DFT results

With r2SCAN with spin–orbit coupling, we obtain for holes in CaIr2B2 [Fddd] (remark: The undoped crystal's own electrons and holes change the coefficient by 10 μV/K or more up to 10²¹ per cm³ at 300 K, up to 10²¹ at 600 K and up to 10²¹ at 900 K, and the second set's often at heavier doping and lower temperature too. Those values hang on the overlap, and on giving electrons and holes the same relaxation time. r2SCAN can close a real gap. HSE06 gives these bands no gap) an absolute Seebeck coefficient S(T = 600 K) at doping level N = 1e+18 cm⁻³ of 23 uV/K, an absolute Seebeck coefficient S(T = 600 K) at doping level N = 1e+19 cm⁻³ of 23 uV/K, an absolute Seebeck coefficient S(T = 600 K) at doping level N = 1e+20 cm⁻³ of 24 uV/K and an absolute Seebeck coefficient S(T = 600 K) at doping level N = 1e+21 cm⁻³ of 29 uV/K. Calculations on Hf<sub>2</sub>CoRu<sub>5</sub>B<sub>2</sub> [P4/mbm] with r²SCAN yield a N(E<sub>F</sub>) of 0.40 per eV per atom. Calculations on Si0.1875Ge0.8125/Si0.71875Ge0.28125 on Si0.5Ge0.5(001) with HSE06 with spin–orbit coupling yield a conduction band offset E<sub>c</sub>(Si<sub>0.71875</sub>Ge<sub>0.28125</sub>) − E<sub>c</sub>(Si<sub>0.1875</sub>Ge<sub>0.8125</sub>) of -0.386 eV, a valence band offset E<sub>v</sub>(Si<sub>0.1875</sub>Ge<sub>0.8125</sub>) − E<sub>v</sub>(Si<sub>0.71875</sub>Ge<sub>0.28125</sub>) of 0.456 eV, a calculated energy gap of Si<sub>0.1875</sub>Ge<sub>0.8125</sub> of 0.812 eV and a calculated energy gap of Si<sub>0.71875</sub>Ge<sub>0.28125</sub> of 0.883 eV. With HSE06, we obtain for Ag<sub>3</sub>NbTe<sub>2</sub>Se<sub>2</sub> [Cmm2] a high-frequency dielectric constant ε<sub>∞</sub> of 5.96, a refraction index of 2.44, a n<sub>max</sub> − n<sub>min</sub> of 0.077, a sub-bandgap reflectance of 0.175 and an electronic part of the polarisability (α<sub>el</sub>) of 35.9 Å³ per formula unit. With r²SCAN, we obtain for CaMg<sub>4</sub>Ga<sub>2</sub> [P4<sub>2</sub>/mnm] a calculated energy gap of 0.00 eV. With r2SCAN+rVV10, we obtain for Ni<sub>5</sub>GeSe<sub>2</sub> [I4/mmm] a volume per atom of 14.3 Å³/atom. Calculations on tin-119 Mössbauer spectra of Ni<sub>2</sub>InSn [Pmm2] with r²SCAN yield a site-averaged isomer shift δ<sub>IS</sub> (CaSnO<sub>3</sub> or SnO<sub>2</sub> reference) of 1.91 mm/s. Calculations on V<sub>12</sub>Rh<sub>3</sub>Ga [Pmmm] with r²SCAN yield a bulk modulus K of 221 GPa. With r2SCAN+rVV10, we obtain for SrCaSn<sub>2</sub>S<sub>4</sub> [P2/m] a second-order elastic constant C<sub>46</sub> of 17.3 GPa. With HSEsol, we obtain for La2Zr2BiSb [Fmm2] a near-Fermi-level density of states (DOS, window half-width ≈ 0.4 eV) of 0.949 states/eV per atom. With r2SCAN shifted to the HSE06 gap, we obtain for Tl<sub>6</sub>MoO<sub>12</sub> [R-3] a calculated optical absorption onset relative to E<sub>g</sub> of 0.46 eV, a direct absorption onset at α = 10 μm⁻¹ of 2.95 eV, a direct-transition absorption coefficient α(589 nm) of 1.3 per μm and a limiting efficiency of a 0.5-micrometre-thick solar cell based on the direct absorption spectrum of 18.7 %. Calculations on LiFeMoO4Cl [P21/m] with r2SCAN+U and HSE06 yield a total (electronic + ionic) dielectric constant of 8.6. Calculations on Ba<sub>2</sub>HfTe<sub>4</sub> [P2<sub>1</sub>/m] with r2SCAN+rVV10 yield a K/μ of 3.13, a longitudinal wave velocity of 2.49 km s⁻¹, a sound velocity v<sub>T</sub> (shear mode) of 1.18 km s⁻¹, a v<sub>m</sub> of 1.32 km s⁻¹, a Debye temperature θ<sub>D</sub> of 116 K and a κ<sub>ph</sub>,min of 0.23 W m⁻¹ K⁻¹. Calculations on LaGdO3 [Pnma] with PBEsol ΔSCF, scaled to measurement yield a predicted lowest Ce³⁺ 4f → 5d excitation energy of 3.78 eV. With r²SCAN, we obtain for a SiO<sub>2</sub>(11-2) slab [C2/c] (O-terminated, with O beneath) a calculated band gap at the surface of 0.43 eV. Calculations on La<sub>3</sub>FeO<sub>7</sub> [Cmcm] with r2SCAN+U yield a K/μ of 2.17, a longitudinal wave velocity of 5.44 km s⁻¹, a sound velocity v<sub>T</sub> (shear mode) of 2.91 km s⁻¹, a v<sub>m</sub> of 3.25 km s⁻¹, a Debye temperature θ<sub>D</sub> of 401 K and a κ<sub>ph</sub>,min of 1.1 W m⁻¹ K⁻¹. With r²SCAN, we obtain for Ba<sub>2</sub>BiAlO<sub>6</sub> [Fm-3m] an average on-site IFC (Ba) of 129 N/m, an average on-site IFC (Bi) of 460 N/m, an average on-site IFC (Al) of 175 N/m and an average on-site IFC (O) of 144 N/m. Calculations on NbCo<sub>4</sub>Al [F-43m] with HSE06 yield a volume per atom of 11.7 Å³/atom. With r2SCAN shifted to the HSE06 gap, we obtain for ordered Rb1.5K0.5ZnPb [Pm, #6] a n(589 nm) at 35° from the a axis of 2.40, a refractive index along the b axis at 589 nm of 4.59 and a refractive index at 52° from [001] at a wavelength of 589 nm of 4.95. With HSE06 with spin–orbit coupling, we obtain for the GaAs<sub>0.75</sub>P<sub>0.25</sub>–In<sub>0.125</sub>Ga<sub>0.875</sub>As heterointerface on a (001) GaAs substrate a conduction band offset E<sub>c</sub>(In<sub>0.125</sub>Ga<sub>0.875</sub>As) − E<sub>c</sub>(GaAs<sub>0.75</sub>P<sub>0.25</sub>) of -0.285 eV, a valence band offset E<sub>v</sub>(GaAs<sub>0.75</sub>P<sub>0.25</sub>) − E<sub>v</sub>(In<sub>0.125</sub>Ga<sub>0.875</sub>As) of -0.132 eV, a calculated energy gap of GaAs<sub>0.75</sub>P<sub>0.25</sub> of 1.506 eV and a calculated energy gap of In<sub>0.125</sub>Ga<sub>0.875</sub>As of 1.089 eV. Calculations on Ba<sub>2</sub>Ir<sub>4</sub>GaGe<sub>4</sub> [Cmcm] with r²SCAN yield a plasma frequency ω<sub>p</sub> of 2.36 eV, a root mean square (RMS) electron velocity on the Fermi surface of 3.73 ×10⁵ m/s, a ρλ of 34.7 ×10⁻¹⁶ Ω m², a smallest principal plasma frequency of 1.57 eV, an ω<sub>p</sub>,max of 2.67 eV and a ρλ along the most favorable axis of 27.6 ×10⁻¹⁶ Ω m². With HSE06+D3(BJ), we obtain for ZrTaSeTe<sub>3</sub> [P3m1] (remark: doubtful: it includes the strain energy of another functional's geometry) an enthalpy of formation of -0.81 eV/atom. With r²SCAN, we obtain for Cu<sub>5</sub>Te<sub>2</sub>S<sub>2</sub> [C2/m] a density of states at the Fermi level with spin-orbit coupling of 0.40 per eV per atom. With r²SCAN, we obtain for LiBiBO<sub>3</sub> [P-1] a volume per atom of 13.6 Å³/atom. With r²SCAN, we obtain for Sc<sub>2</sub>RuZn<sub>2</sub> [I4/mmm] a minimum Zn–Zn interatomic distance of 2.62 Å and a NN Sc–Ru separation of 2.74 Å. With r2SCAN+rVV10, we obtain for La<sub>2</sub>BiO<sub>2</sub>(103) on a lanthanum dihydride (110) substrate a W<sub>sep</sub> of 1.11 J/m2, a smallest cross-interface atomic separation of 2.31 Å and a contact potential of 1.73 eV. Calculations on GaTi<sub>4</sub>N<sub>3</sub> [P6<sub>3</sub>/mmc] with r²SCAN yield a T<sub>c</sub> (μ* = 0.10) of 0.00 K and a T<sub>c</sub> (μ* = 0.16) of 0.00 K. With r²SCAN, we obtain for Hf2AuC [Cmcm] (remark: metallic, and in good metals electrons carry most of the heat) a K/μ of 2.77, a longitudinal wave velocity of 4.28 km s⁻¹, a sound velocity v<sub>T</sub> (shear mode) of 2.11 km s⁻¹, a v<sub>m</sub> of 2.37 km s⁻¹, a Debye temperature θ<sub>D</sub> of 280 K and a κ<sub>ph</sub>,min of 0.74 W m⁻¹ K⁻¹. With HSE06 with spin-orbit coupling, we obtain for PtSnSe [Pca2<sub>1</sub>] a calculated energy gap of 0.71 eV. Calculations on C54 TiGe<sub>2</sub> (uniaxially strained by -0.5% along [001]) with PET-OMAD-S (machine-learned potential) yield a lowest Γ-point phonon frequency excluding acoustic modes (imaginary reported as negative) of 105.0 cm^-1. With r2SCAN+U, we obtain for Li2V(PO4)F2 [P21/c] a density of 2.99 g/cm3 and an energy relative to competing phases of 56 meV atom⁻¹. With r2SCAN+U, we obtain for Na<sub>3</sub>Li<sub>3</sub>Fe<sub>2</sub>F<sub>12</sub> [Ia-3d] a magnitude of C<sub>Q</sub>(Li) of 0.028 MHz, a highest Li NQR frequency of 0.014 MHz, a principal EFG component V<sub>zz</sub> at the Fe site of -1.68 ×10²¹ V/m², an electric field gradient asymmetry η at the iron nucleus of 0.00, a principal EFG component V<sub>zz</sub> at the F site of 5.91 ×10²¹ V/m² and an electric field gradient asymmetry η at the fluorine nucleus of 0.13.